First-principles data

r²SCAN+rVV10 gives rhombohedral graphite (C) (R3̄m, #166) (T = 600 K) a 50% thermal conductivity accumulation frequency of 453 cm-1 and a 90% thermal conductivity accumulation frequency of 890 cm-1.
r2SCAN predicts that Ba₂Pd (Pnnm, #58) has a density of states at the Fermi energy of 0.33 per eV per atom.
r2SCAN gives Ta₂Tc₅Ge₂ (I4/mmm, #139) a formation energy per atom of -0.31 eV atom⁻¹.
PBEsol predicts that FePdAl2 (P4/mmm) has a θD from the mean sound velocity of 539.1 K.
r2SCAN gives TlCd₄O₅ (R3̄m, #166) a calculated Eg of 0.00 eV.
an estimate of Ce³⁺'s light (PBEsol ΔSCF and a learned potential's force constants) gives CaMgW₂O₈ (P2₁/c, #14) a predicted Stokes shift ΔS of the Ce³⁺ activator of 0.51 eV and an estimated FWHM of each of the two Ce³⁺ emission bands at room temperature of 294 meV.
r²SCAN+rVV10 gives Cmcm CaTi2O4(001) on Fm-3m PbSe(100) (remark: this method failed a lab check: work of separation) a W_sep of 1.16 J/m².
r2SCAN predicts that Sr2CuIn3 (Cm) has a single-crystal elastic constant C11 of 66.3 GPa, a single-crystal elastic constant C12 of 28.6 GPa, a single-crystal elastic constant C13 of 22.4 GPa, a single-crystal elastic constant C22 of 84.0 GPa, a single-crystal elastic constant C23 of 32.1 GPa and a single-crystal elastic constant C33 of 71.5 GPa.
HSE06 gives HoAgSn (P6₃mc, #186) an intrinsic electrical conductivity in the a direction divided by the relaxation time at room temperature of 110 ×10¹⁸ per Ω m s, an intrinsic electrical conductivity in the a direction divided by the relaxation time at 600 K of 110 ×10¹⁸ per Ω m s, an intrinsic electrical conductivity in the a direction divided by the relaxation time at 900 K of 110 ×10¹⁸ per Ω m s, an intrinsic electrical conductivity in the c direction divided by the relaxation time at room temperature of 42 ×10¹⁸ per Ω m s, an intrinsic electrical conductivity in the c direction divided by the relaxation time at 600 K of 43 ×10¹⁸ per Ω m s and an intrinsic electrical conductivity in the c direction divided by the relaxation time at 900 K of 45 ×10¹⁸ per Ω m s.
Boltzmann equation in r²SCAN+U predicts that Al₃VO₆ (R3, #146) (temperature: 300, grain: 20) (remark: without scattering by spins) has an average lattice thermal conductivity at room temperature from the Boltzmann transport equation with r2SCAN+U of 17.17 W m-1 K-1, a lowest directional κL at room temperature (r2SCAN+U, phonon BTE) of 17.05 W m-1 K-1, a κL,max/κL,min at room temperature from the r²SCAN+U phonon BTE of 1.01 and a mean phonon thermal conductivity κph at room temperature and 20 nm grain size calculated using r2SCAN with a Hubbard U correction of 6.8 W m-1 K-1.
r²SCAN with HSE06 band edges predicts that VPt on 3C-SiC(110) (remark: this method failed its lab check) has an n-type Schottky barrier of 0.69 eV and a p-type Schottky barrier of 1.54 eV.
LDA predicts that HgZn₂S₃ (R3m, #160) (remark: without LO-TO splitting) has a top zone-centre optical mode of 349 cm-1.
r2SCAN predicts that Y3Pd2Cu (P21/m) has a ħω_p of 2.89 eV, an rms Fermi velocity ⟨v_F²⟩^(1/2) of 3.11 ×10⁵ m/s, a figure of merit ρ0λ of 19.8 ×10⁻¹⁶ Ω m², a min. plasma freq. of 2.48 eV, a largest principal plasma frequency of 3.35 eV and a product of resistivity and electron mean free path along the most favourable axis of 15.2 ×10⁻¹⁶ Ω m².
r²SCAN + spin-orbit coupling gives pyrite-type SiAs2 (Pa-3) (remark: The undoped crystal's own electrons and holes change the coefficient by 10 μV/K or more up to 10²¹ per cm³ at 300 K, up to 10²¹ at 600 K and up to 10²¹ at 900 K, and the second set's often at heavier doping and lower temperature too. Those values hang on the overlap, and on giving electrons and holes the same relaxation time. r2SCAN can close a real gap. HSE06 gives these bands no gap) an undoped Seebeck coefficient α at room temperature (scattering rate ∝ DOS) of 2 uV/K, an undoped Seebeck coefficient α at 600 K (scattering rate ∝ DOS) of 0 uV/K and an undoped Seebeck coefficient α at 900 K (scattering rate ∝ DOS) of -6 uV/K.
r2SCAN gives MgCdZn₄S₆ (Cm, #8) an atomic volume of 21.0 A^3/atom.
r2SCAN gives CaRhIn5 (P4/mmm) a lightness (L*) of 85, an a* of -1, a CIE 1976 b* coordinate of 3 and a C*ab of 3.
r2SCAN predicts that K7PbBi2B15O30 (R32) has a n(O 2p) per atom summed over filled states of 4.9 and an occupied O 2p band center relative to the valence band maximum of -3.96 eV.
r²SCAN+U gives Tl₂ZnFeF₆ (Immm, #71) an avg. Bader charge (Tl) of 0.89 e, an avg. Bader charge (Zn) of 1.52 e, an avg. Bader charge (Fe) of 1.60 e and an avg. Bader charge (F) of -0.81 e.
r2SCAN predicts that CaCu₁₀Ag (Pmmm, #47) has an ε′(633 nm) of -11 and an imaginary permittivity ε″ at 633 nm of 14.
r2SCAN gives Zr₆P₂S (C2/m, #12) a reflectance at 450 nm of 49 %, a reflectance at 550 nm of 50 %, a reflectance at 633 nm of 52 % and a reflectance at 650 nm of 53 %.
r2SCAN gives Sc₃Hf₅P₈ (R3̄m, #166) a ρλ figure of merit along the worst transport axis of 14.8 ×10⁻¹⁶ Ω m².
r²SCAN with HSE06 band edges predicts that Cu vacancy in AgCuGeSe3 (Cc) (in the growth that favours it most) has a formation energy (EF = Eg/2) of 0.39 eV.
r²SCAN+rVV10 gives 121Sb Mössbauer spectroscopy of Ba₄Sb₂F (I4/mmm, #139) an isomeric shift of Sb referred to InSb of 1.25 mm/s, a Sb quadrupole coupling constant of 2.49 mm/s, an electric field gradient (EFG) Vzz at antimony nuclei of -5.68 ×10²¹ V/m² and an asymmetry parameter of the electric field gradient at Sb of 0.00.
r²SCAN+rVV10 gives C6H8AuN3 (C2/m) a ρ_calc of 2.94 g cm⁻³.
r2SCAN predicts that NiSiP (F4̄3m, #216) (at the lattice parameters of NiAlP) has a mean density of states in a window of roughly ±0.2 eV centred on EF of 0.513 states/eV per atom, a mean Fermi speed of 5.776 10⁵ m/s, a largest atomic spin magnetic moment of 0.000 Bohr magnetons, a ħω_p (directional average) of 6.135 eV and a bulk resistivity × MFP, directional mean of 8.461 10⁻¹⁶ Ω m².
r2SCAN gives the 119Sn Mössbauer spectrum of BaMg2Au2Sn2 (R-3m) a Sn isomer shift δ (vs. CaSnO₃ or SnO₂) of 1.92 mm/s, a quadrupolar splitting for Sn of 0.40 mm/s, an electric field gradient (EFG) Vzz at tin nuclei of -4.77 ×10²¹ V/m² and an asymmetry parameter of the electric field gradient at Sn of 0.00.
r2SCAN predicts that Pt₂Cu₅Ge (Pbam, #55) has an avg. Bader charge (Pt) of -0.75 e, an avg. Bader charge (Cu) of 0.21 e and an avg. Bader charge (Ge) of 0.45 e.
r2SCAN gives Y₈CoCu₂ (C2/m, #12) a density of states at the Fermi energy of 0.67 per eV per atom.
r²SCAN + spin-orbit coupling gives Y₂Ni₅Pt₅ (Pmmm, #47) a spin magnetization μ₀M of 0.21 T.
r2SCAN gives BaMg₄Ge₂Si (P4/mmm, #123) a ħω_p of 1.19 eV, an rms Fermi velocity ⟨v_F²⟩^(1/2) of 3.72 ×10⁵ m/s, a figure of merit ρ0λ of 141 ×10⁻¹⁶ Ω m², a min. plasma freq. of 1.16 eV, a largest principal plasma frequency of 1.21 eV and a product of resistivity and electron mean free path along the most favourable axis of 136 ×10⁻¹⁶ Ω m².
r2SCAN predicts that a neutral O vacancy in Ca2PtTiSi2O10 (Pc) has a change in net spin moment caused by a single vacancy of 0.00 Bohr magnetons.
HSE06 gives the (100) surface of Na2CdGeO4 (I-4) (7.7 Å film) an E_vac − E_VBM of 7.18 eV.